Compound & Symmetry & Method & Remark & Result & expt. \\
\hline
BaCaLaBiO$_6$ & P$\bar{1}$ & r²SCAN & - & elastic constant (C45) -4.9 GPa; elastic constant (C46) -3.6 GPa; elastic constant (C56) 6.4 GPa & - \\
Ag2AlSbS4 & P1, no. 1 & r²SCAN & - & elastic constant (C11) 46.3 GPa; elastic constant (C12) 43.0 GPa; elastic constant (C13) 39.3 GPa; elastic constant (C22) 68.4 GPa; elastic constant (C23) 45.7 GPa; elastic constant (C33) 73.2 GPa & - \\
La2PdCuGe2 & P-6m2 & r²SCAN & - & elastic constant (C11) 155 GPa; elastic constant (C12) 81.4 GPa; elastic constant (C13) 50.7 GPa; elastic constant (C33) 120 GPa; elastic constant (C44) 37.9 GPa & - \\
BaV$_2$F$_6$ & P$\bar{3}$1m & r2SCAN+U & - & elastic constant (C11) 80.9 GPa; elastic constant (C12) 54.7 GPa; elastic constant (C13) 56.8 GPa; elastic constant (C33) 81.4 GPa; elastic constant (C44) 29.5 GPa; elastic constant (C15) 8.4 GPa & - \\
Zn$_5$Ga$_4$ & I4/mmm & r²SCAN & elastically unstable & elastic constant (C11) 50.4 GPa; elastic constant (C12) 75.8 GPa; elastic constant (C13) 53.2 GPa; elastic constant (C33) 151 GPa; elastic constant (C44) -17.8 GPa; elastic constant (C66) 14.4 GPa & - \\
La2CuAl2 & C2/m & r²SCAN & - & elastic constant (C44) 29.5 GPa; elastic constant (C55) 14.5 GPa; elastic constant (C66) 25.9 GPa; elastic constant (C15) 12.3 GPa; elastic constant (C25) 4.8 GPa; elastic constant (C35) 21.2 GPa & - \\
Rb2Li2CeSe4 & C2/m, no. 12 & r2SCAN+rVV10 & - & elastic constant (C44) 11.9 GPa; elastic constant (C55) 16.6 GPa; elastic constant (C66) 23.1 GPa; elastic constant (C15) 0.0 GPa; elastic constant (C25) -0.6 GPa; elastic constant (C35) 2.6 GPa & - \\
LaCO & C2/m & r²SCAN & - & elastic constant (C46) 8.5 GPa & - \\
Sr$_2$Pd$_3$Pt & R$\bar{3}$m & r²SCAN & - & elastic constant (C11) 151 GPa; elastic constant (C12) 75.9 GPa; elastic constant (C13) 69.7 GPa; elastic constant (C33) 171 GPa; elastic constant (C44) 36.0 GPa; elastic constant (C14) 7.0 GPa & - \\
Co$_2$V$_2$O$_7$ & P2$_1$/c & r2SCAN+U & - & elastic constant (C44) 59.9 GPa; elastic constant (C55) 44.9 GPa; elastic constant (C66) 51.9 GPa; elastic constant (C15) 13.6 GPa; elastic constant (C25) 7.0 GPa; elastic constant (C35) 12.7 GPa & - \\
Fe2Ir3Zn & P4/mmm & r²SCAN & - & elastic constant (C11) 329 GPa; elastic constant (C12) 214 GPa; elastic constant (C13) 194 GPa; elastic constant (C33) 332 GPa; elastic constant (C44) 143 GPa; elastic constant (C66) 151 GPa & - \\
C40 NbSi2 & P6222 & r²SCAN & - & elastic constant (C11) 367 GPa; elastic constant (C12) 68.6 GPa; elastic constant (C13) 82.1 GPa; elastic constant (C33) 467 GPa; elastic constant (C44) 144 GPa & C11 380.2 GPa (single crystal, resonant ultrasound spectroscopy), C12 75.9 GPa (single crystal, resonant ultrasound spectroscopy), C13 88.3 GPa (single crystal, resonant ultrasound spectroscopy), C33 468 GPa (single crystal, resonant ultrasound spectroscopy), C44 145.3 GPa (single crystal, resonant ultrasound spectroscopy) \\
Sc$_2$NiGe$_3$ & Cm & r²SCAN & - & elastic constant (C44) 48.0 GPa; elastic constant (C55) 43.3 GPa; elastic constant (C66) 49.2 GPa; elastic constant (C15) -13.5 GPa; elastic constant (C25) 7.9 GPa; elastic constant (C35) -1.1 GPa & - \\
Ca$_2$CuSi$_2$ & C2/m & r²SCAN & - & elastic constant (C44) 54.4 GPa; elastic constant (C55) 39.7 GPa; elastic constant (C66) 50.2 GPa; elastic constant (C15) 9.3 GPa; elastic constant (C25) 2.6 GPa; elastic constant (C35) 11.1 GPa & - \\
HfTi2AgN & P4/mmm, no. 123 & r²SCAN & - & elastic constant (C11) 278 GPa; elastic constant (C12) 153 GPa; elastic constant (C13) 82.5 GPa; elastic constant (C33) 350 GPa; elastic constant (C44) 80.1 GPa; elastic constant (C66) 61.8 GPa & - \\
Bi$_6$MgNb$_3$O$_{18}$ & P1 & r²SCAN & - & elastic constant (C44) 38.8 GPa; elastic constant (C55) 58.6 GPa; elastic constant (C66) 58.5 GPa; elastic constant (C14) -2.3 GPa; elastic constant (C15) 1.6 GPa; elastic constant (C16) -0.2 GPa & - \\
AuSn$_3$Sb$_2$ & Immm & r2SCAN+rVV10 & - & elastic constant (C44) 24.4 GPa; elastic constant (C55) 19.8 GPa; elastic constant (C66) 24.1 GPa & - \\
KOsOF4 & C2/m & r²SCAN & - & elastic constant (C46) -3.9 GPa & - \\
Al17O21N3 & P1 & r²SCAN & - & elastic constant (C44) 176 GPa; elastic constant (C55) 84.5 GPa; elastic constant (C66) 186 GPa; elastic constant (C14) 3.1 GPa; elastic constant (C15) 3.9 GPa; elastic constant (C16) -0.2 GPa & - \\
Ca2VN3 & C2/c & r²SCAN & - & elastic constant (C44) 60.1 GPa; elastic constant (C55) 56.5 GPa; elastic constant (C66) 36.1 GPa; elastic constant (C15) -10.2 GPa; elastic constant (C25) -18.2 GPa; elastic constant (C35) 4.2 GPa & - \\
Sr2IrAgAl4 & Amm2 & r²SCAN & - & elastic constant (C11) 101 GPa; elastic constant (C12) 42.8 GPa; elastic constant (C13) 28.9 GPa; elastic constant (C22) 139 GPa; elastic constant (C23) 23.6 GPa; elastic constant (C33) 78.0 GPa & - \\
InGa$_2$N$_3$ & Cc & r²SCAN & - & elastic constant (C11) 323 GPa; elastic constant (C12) 118 GPa; elastic constant (C13) 86.8 GPa; elastic constant (C22) 323 GPa; elastic constant (C23) 90.2 GPa; elastic constant (C33) 338 GPa & - \\
Cu$_2$FeAsO$_6$ & P1 & r2SCAN+U & - & elastic constant (C45) -0.4 GPa; elastic constant (C46) 10.7 GPa; elastic constant (C56) 13.1 GPa & - \\
ZnRuO$_4$ & P2/c & r²SCAN & - & elastic constant (C11) 201 GPa; elastic constant (C12) 125 GPa; elastic constant (C13) 120 GPa; elastic constant (C22) 241 GPa; elastic constant (C23) 121 GPa; elastic constant (C33) 301 GPa & - \\